Tables give the first ionization energy of Br as 1140 kJ/mol. The first ionization energy of Sn is 709 kJ/mol.